Simulation summary

[r²SCAN] PdIBr (space group P2_12_12_1): E_form = -0.35 eV atom⁻¹
[r²SCAN+rVV10] V2Se (vanadium selenide) (space group P4/nmm): net spin moment = 0.00 Bohr magnetons per atom
[GGA-PBEsol] In4PAsSb2 (space group Pmm2), pressurized to 1.5 GPa: average volume per atom = 29.7 Å³/atom
[LDA] CsInBr3 (cesium indium bromide) (space group R-3), Ge atom occupying an In lattice site (site 1 of 2), substitution level 1/6 (remark: doubtful: it includes the strain energy of another functional's geometry): ΔE_sub = 0.66 eV
[r²SCAN] CaAgGe2O6 (space group C2/c): EFG tensor eigenvalue Vzz for Ge = -7.65 ×10²¹ V/m², quadrupole asymmetry parameter for germanium = 0.17, magnitude of e²qQ/h at the Ge site = 36.2 MHz, highest NQR transition frequency for Ge = 6.02 MHz
[r²SCAN+rVV10] ZnCl2 (space group Pna21): EFG tensor eigenvalue Vzz for Zn = -0.42 ×10²¹ V/m², quadrupole asymmetry parameter for zinc = 0.68, magnitude of e²qQ/h at the Zn site = 1.23 MHz, highest NQR transition frequency for Zn = 0.342 MHz
[r²SCAN+rVV10] SnF2 (tin fluoride) (space group P-3m1): number of electrons in occupied 5s states per Sn atom = 1.7, VBM-referenced center of mass of the occupied Sn 5s partial DOS = -3.45 eV, number of electrons in occupied 5p states per Sn atom = 0.8, VBM-referenced center of mass of the occupied Sn 5p partial DOS = -3.89 eV, number of electrons in occupied 2p states per F atom = 5.6, VBM-referenced center of mass of the occupied F 2p partial DOS = -4.13 eV
[optB88-vdW] intermetallic Y2RhPd (space group Fm-3m) (remark: doubtful: it includes the strain energy of another functional's geometry): E_form = -0.94 eV atom⁻¹
[r²SCAN+rVV10] BaTa2Se6 (space group P-31m): in-plane (ab) hole effective mass = 1.2 mₑ, hole effective mass along c = 0.36 mₑ
[r²SCAN] intermetallic Y3Ni4Zn2 (space group Amm2) (remark: metallic, and in good metals electrons carry most of the heat): K/G = 3.04, vl = 4.55 km/s, sound velocity vT (shear mode) = 2.18 km/s, Debye velocity = 2.45 km/s, Debye temp. = 283 K, minimal lattice thermal conductivity (k_min) = 0.75 W m⁻¹ K⁻¹
[r²SCAN] intermetallic Co5Ni2Rh (space group Pmmn): EFG tensor eigenvalue Vzz for Ni = 0.58 ×10²¹ V/m², quadrupole asymmetry parameter for nickel = 0.30, magnitude of e²qQ/h at the Ni site = 2.25 MHz, highest NQR transition frequency for Ni = 1.14 MHz, EFG tensor eigenvalue Vzz for Rh = 0.91 ×10²¹ V/m², quadrupole asymmetry parameter for rhodium = 0.93
[r²SCAN+rVV10 with HSE06 band edges] Ag2HgI4 (space group P-42m), interstitial Hg, in equilibrium with the phases into which the crystal would decompose (remark: further charges may be stable): formation energy for EF in the middle of the band gap = 1.06 eV
[HSE] α-quartz SiO2 (space group P3221), C on Si's site next to a vacancy of Si (remark: C_Si–v_Si(0) may not be converged; C_Si–v_Si can rearrange into a lower defect): M_tot (q = 0) = 0 μB
[r²SCAN] La2RuIrB2N2 (space group P-4m2): magnitude of e²qQ/h at the Ru site = 159 MHz, highest NQR transition frequency for Ru = 47.7 MHz
[r²SCAN+rVV10] C10H8N14Zn (space group P-1): electron band mass = 13.00 mₑ
[r²SCAN+SOC] TaMo4S10 (space group Cm), neutral S vacancy (site 5 of 10), 30-atom cell, from the pure elements (remark: doubtful: it includes the strain energy of another functional's geometry): formation enthalpy = 3.00 eV
[r²SCAN with HSE06 band edges] BeTe(110) contacted by NbNi3 (remark: this method failed its lab check): Schottky barrier to the conduction band = 1.67 eV, Schottky barrier to the valence band = 0.74 eV
[r²SCAN] CuCr4RhSe8 (copper chromium rhodium selenide) (space group F-43m): mean net atomic charge of Cu from Bader analysis = 0.49 e, mean net atomic charge of Cr from Bader analysis = 1.22 e, mean net atomic charge of Rh from Bader analysis = 0.28 e, mean net atomic charge of Se from Bader analysis = -0.71 e
[HSE] Co2B (cobalt boride) (space group I4/mcm), +1.6% biaxial strain parallel to (001), zero out-of-plane strain: net spin moment = 1.02 Bohr magnetons per atom; vs observed: unstrained Co2B (I4/mcm): saturation moment per atom = 0.5222 μB (single crystal, easy-axis spontaneous magnetization from Arrott-Belov plots)
[MN15-L] intermetallic Y3ScAl4 (space group Im-3m): calculated electronic band gap = 0.00 eV
[r²SCAN+rVV10] CuC2N3 (010) (space group Cmcm), outermost layer N, subsurface 2 C, from the bulk band edges: surface IP = 5.99 eV
[r²SCAN] V5Zn (space group Cmmm): slope of ln(magnetic moment) vs. ln(volume) = 3.66, inverse volume compressibility = 131 GPa
[HSE] B20 PtAl, (111)-plane biaxial strain: +1.6%: lowest zone-center optical phonon frequency (negative if imaginary) = 89.38 1/cm
[r²SCAN] intermetallic Sc2Mn5 (space group Cm) (remark: the magnetic order is undecided): max. atomic moment = 3.72 μB, saturation magnetization = 0.00 T, Fermi-level spin polarization magnitude = 0.00 %, magnetic energy difference ΔE = E_other − EFM (lowest-energy other order) = -226 meV per magnetic atom
[r²SCAN+U] BiMn3O8 (bismuth manganese oxide) (space group P4_332): bulk modulus K = 97 GPa
[HSE] InGa7O12 (indium gallium oxide) (space group P-1), Ga vacancy, on the 2i (0.16, 0.67, 0.05) site (remark: further charges may be stable): (+3/+2) level relative to the valence band maximum = 1.08 eV, (+3/+2) level's depth below the conduction band minimum = 2.86 eV, (+2/0) level relative to the valence band maximum = 1.48 eV, (+2/0) level's depth below the conduction band minimum = 2.46 eV, (0/−3) level relative to the valence band maximum = 2.10 eV, (0/−3) level's depth below the conduction band minimum = 1.84 eV
[r²SCAN] TiWSi (titanium tungsten silicide) (space group Pnma): plasma energy = 3.26 eV, root-mean-square Fermi velocity = 3.85 ×10⁵ m/s, product of resistivity and mean free path = 19.0 ×10⁻¹⁶ Ω m², minimum unscreened plasma frequency = 2.78 eV, ωp,max = 3.66 eV, figure of merit ρλ along the optimal transport axis = 15.2 ×10⁻¹⁶ Ω m²
[r²SCAN] K2NaYF6 (potassium sodium yttrium fluoride) (space group Fm-3m): rigidity modulus = 21.1 GPa, modulus of elasticity in tension = 54.3 GPa, transverse contraction ratio = 0.29, ρ_calc = 3.04 g/cm³, inverse volume compressibility = 42.1 GPa, universal anisotropy index A^U = 1.1
[r²SCAN] Nb9Pt4Ge (niobium platinum germanide) (space group I4/mcm): EFG tensor eigenvalue Vzz for Ge = 12.5 ×10²¹ V/m², quadrupole asymmetry parameter for germanium = 0.00, magnitude of e²qQ/h at the Ge site = 59.5 MHz, highest NQR transition frequency for Ge = 9.91 MHz
[HSE] KHoMo2O8 (potassium holmium molybdenum oxide) (space group Pbcn) (remark: 4f levels left out): calculated lowest direct bandgap = 4.99 eV
[SevenNet-0 (machine-learned potential)] HfNb2Si2C5 (space group P3m1): bulk modulus K = 205 GPa
[r²SCAN] Ca10InNb5O24 (calcium indium niobium oxide) (space group P1): r2SCAN-calculated gap in the absence of spin-orbit effects = 3.46 eV